[r2SCAN] L12 trinickel silicide, +2% uniaxial deformation along [110], cell otherwise fixed: mean distance to the closest neighbouring atom = 2.450 Å, shortest Ni nearest-neighbour distance = 2.450 Å, maximum distance from Ni to its first-shell neighbors = 2.499 Å
[r²SCAN+rVV10 with HSE06 band edges] orthorhombic Cu2GeTe3(010) on a rhombohedral Al2O3(0001) substrate (remark: this method failed a lab check: a barrier's change between two metals on one substrate): Φ_Bn = 4.90 eV, Φ_Bp = 3.30 eV; vs lab value: Cu2Te3Ge on Al2O3 (amorphous): Schottky barrier for electrons 3.6 eV (film, internal photoemission)
[r2SCAN] lanthanum nickel dicarbide in Amm2, neutral vacancy on the La sublattice (V_La), in the lanthanum-rich limit: defect formation energy (no ionic relaxation) = 3.74 eV, ΔM_tot = 0.0 μB
[HSEsol] calcium zirconium oxide in R3c, (11-20) surface, film 8.4 angstroms in thickness: surface electron affinity χ = 1.8 eV
[r²SCAN+U] Ag3Ni3PdO8 in C2/m: avg. Bader charge (Ag) = 0.61 e, avg. Bader charge (Ni) = 1.44 e, avg. Bader charge (Pd) = 1.50 e, avg. Bader charge (O) = -0.96 e
[r²SCAN+U+rVV10] FeTe3O7Cl in P2_1/c: logarithmic volume derivative of the magnetic moment = 0.03, bulk modulus = 38.0 GPa
[HSE06] sapphire (aluminium oxide), N–Mg complex (N_O–Mg_Al) (remark: Mg_Al–N_O(-2) is lower with its parts further apart): total spin moment for q = -2 = 0 μB
[PBEsol] ZnSiPAs in Cc: a-axis lattice constant = 7.742 Å, length of lattice vector b = 7.742 Å, unit cell dimension c = 6.564 Å, density ρ = 4.140 g/cm3, mean distance to the closest neighbouring atom = 2.307 Å, angle between the a and c axes of the conventional cell = 125.6 deg
[r²SCAN+U] PuVF6 in C2/m: Pu 6d orbital occupancy per atom = 0.8, Pu 6d-band center vs. VBM (occupied states) = -5.85 eV, Pu 5f orbital occupancy per atom = 5.2, Pu 5f-band center vs. VBM (occupied states) = -0.44 eV, V 3d orbital occupancy per atom = 2.9, V 3d-band center vs. VBM (occupied states) = -2.99 eV
[r²SCAN + SOC] Gd2S3-type Y2O3 in Pnma, holes: highest power factor normalised by the relaxation time at room temperature = 27 ×10¹⁰ W/(m K² s), highest power factor normalised by the relaxation time at 600 K = 34 ×10¹⁰ W/(m K² s), highest power factor normalised by the relaxation time at 900 K = 36 ×10¹⁰ W/(m K² s)
[r²SCAN+rVV10] BaCr2O4 in P21/m: largest local moment = 2.39 μB, volume magnetization μ_0M = 0.00 T, FM stabilisation energy against the most favourable competing order = -31.4 meV per magnetic atom
[r²SCAN+rVV10] VHBrCl6 in P1: avg. Bader charge (V) = 1.86 e, avg. Bader charge (H) = 0.36 e, avg. Bader charge (Br) = 0.20 e, avg. Bader charge (Cl) = -0.40 e
[r²SCAN+U] CoV2O6·2H2O in Pnma: V_zz(Co) = 9.16 ×10²¹ V/m², η_Q(Co) = 0.77, absolute value of eQV_zz/h at the cobalt nucleus = 93.0 MHz, maximum cobalt nuclear quadrupole resonance (NQR) frequency = 18.7 MHz, V_zz(V) = -4.01 ×10²¹ V/m², η_Q(V) = 0.30
[r2SCAN] NdCdGa in P-62m: interband part of Im ε(ω) at a photon energy of 0.5 eV = 28, interband part of Im ε(ω) at a photon energy of 0.75 eV = 38, interband part of Im ε(ω) at a photon energy of 1 eV = 39, interband part of Im ε(ω) at a photon energy of 1.25 eV = 36, interband part of Im ε(ω) at a photon energy of 1.5 eV = 30, interband part of Im ε(ω) at a photon energy of 2 eV = 27
[r2SCAN] AgCu2Sc3Se6 in C2/m: density ρ = 5.46 g/cm3, energy above the lowest-energy combination of other phases = 18 meV atom⁻¹, cohesion energy = 4.43 eV per atom
[r²SCAN+rVV10] rhombohedral Sb2Te3(0001)/monoclinic HfSe3(001): separation work = 0.301 J/m^2, minimum distance across the interface d_min = 3.81 Å, interfacial dipole energy = -0.205 eV
[r2SCAN] MnNi2Ir in I-4m2: D(E_F) with spin-orbit interaction = 0.74 per eV per atom, cohesive energy including spin-orbit coupling = 4.88 eV per atom
[r2SCAN] GaAl3N4 in P-4m2, +1% biaxial strain in the (100) plane: elastic strain energy = 2.952 meV atom⁻¹, average of the two in-plane principal stresses (tension taken as positive) = 4.577 GPa
[r²SCAN+U and HSE06] Ba3NiNb2O9 in P-3m1: ε(0) = 34; vs lab value: static permittivity 31.2 (polycrystal, microwave permittivity)
[r2SCAN] ZnGa6SiAs8 in F-43m, (110) surface: E_vac − E_VBM = 4.9 eV
[r2SCAN] lithium metaarsenate in C2/c: formation energy from the elements = -1.7 eV per atom
[r2SCAN] UNi2In in Fm-3m, Zr-for-U substitution (Zr_U), substituted fraction x = 1/8: electronic DOS in a window of about ±0.4 eV centered on the Fermi energy = 1.363 states/eV per atom
[PBEsol+SOC] CrFe2Ni in P4/mmm, under 2.5 GPa (remark: doubtful): net magnetic moment μ = 0.4 μ_B/atom
[r²SCAN+rVV10 with HSE06 band edges] CsCdAsSe3 in P2_1/c, vacancy on the Cd sublattice (V_Cd), in the growth limit that most favours this defect: defect formation energy of the +2 charge state for E_F at the valence band edge = -0.02 eV, defect formation energy of the +1 charge state for E_F at the valence band edge = 0.91 eV, defect formation energy of the 0 charge state for E_F at the valence band edge = 0.91 eV, defect formation energy of the -1 charge state for E_F at the valence band edge = 2.57 eV, defect formation energy of the -2 charge state for E_F at the valence band edge = 3.60 eV
[HSE06] LaSnSiSb in Pmmm: theoretical electronic band gap = 0.0 eV
[r²SCAN+rVV10] a-Sb23Ag20S50Se7 (remark: a learned potential made the glass; this method failed its lab check; its conductivities tend to be low): Allen-Feldman thermal conductivity at 600 K = 0.221 W/mK
[r2SCAN] MgTiN2 in R-3m, (10-14) surface: surface energy γ = 1.2 J/m^2
[r²SCAN+U] Ra2YV3O8 in Cmmm: net magnetic moment μ = 0.0 μ_B/atom
[r²SCAN+rVV10] C15H15CuN2O6P in P-1: V_zz(Cu) = -12.5 ×10²¹ V/m², η_Q(Cu) = 0.15, absolute value of eQV_zz/h at the copper nucleus = 66.3 MHz, maximum copper nuclear quadrupole resonance (NQR) frequency = 33.3 MHz, V_zz(P) = 3.42 ×10²¹ V/m², η_Q(P) = 0.45
[r2SCAN] Ir4PtAl5 in P4/mmm, (105) surface, ending in Ir4PtAl5 over Ir4PtAl5: mean tensile surface stress (τ_11 + τ_22)/2 = 4.2 N/m
[r²SCAN + SOC] matlockite-type bismuthyl bromide, p-type carriers: thermopower S with 1e+18 carriers/cm³ at room temperature = 668 uV/K, thermopower S with 1e+19 carriers/cm³ at room temperature = 471 uV/K, thermopower S with 1e+20 carriers/cm³ at room temperature = 279 uV/K, thermopower S with 1e+21 carriers/cm³ at room temperature = 127 uV/K
[r2SCAN] RbK2Mg3H9 in R-3m: V_zz(Rb) = 0.124 ×10²¹ V/m², η_Q(Rb) = 0.00, absolute value of eQV_zz/h at the rubidium nucleus = 0.401 MHz, maximum rubidium nuclear quadrupole resonance (NQR) frequency = 0.200 MHz, V_zz(K) = 0.68 ×10²¹ V/m², η_Q(K) = 0.00